La6Te3SeS2 in C2/m; r²SCAN+rVV10; absorptive part of the interband relative permittivity at 0.5 eV: 79; absorptive part of the interband relative permittivity at 0.75 eV: 36; absorptive part of the interband relative permittivity at 1 eV: 31; absorptive part of the interband relative permittivity at 1.25 eV: 13; absorptive part of the interband relative permittivity at 1.5 eV: 6.3; absorptive part of the interband relative permittivity at 2 eV: 2.7
LiFe2CrRh2O8 in P43212, (100) face; r²SCAN+U (remark: may be polar); surface energy: 1.65 J/m²
InTiGePSe6 in R3; optB88-vdW; density: 4.76 g/cc; energy above the lowest-energy combination of other phases: 85 meV/atom
Zn2MoO4(TeO3) in P21; r2SCAN; V/N: 14.2 Å³ per atom; vs experimental value: volume = 14.14 Å³/atom (293 K, diffraction)
Y13N15 in Cmmm; r2SCAN; magnetic moment per atom: 0.00 μB/atom
PtSnGe in F-43m; r2SCAN; modulus of rigidity: 19.2 GPa; E: 54.7 GPa; Poisson's coefficient ν: 0.42; density: 10.4 g/cc; hydrostatic bulk modulus: 116 GPa; A^U: 0.12
ordered SrMg0.5Zn1.5Al2 in P-4m2; r2SCAN; elastic stiffness constant C11: 95.3 GPa; elastic stiffness constant C12: 20.2 GPa; elastic stiffness constant C13: 43.5 GPa; elastic stiffness constant C33: 82.8 GPa; elastic stiffness constant C44: 44.1 GPa; elastic stiffness constant C66: 36.0 GPa
CaPtP in I41md; r2SCAN; real part ε1 of the complex permittivity for 633 nm light: 4.7; imaginary permittivity ε″ at 633 nm: 16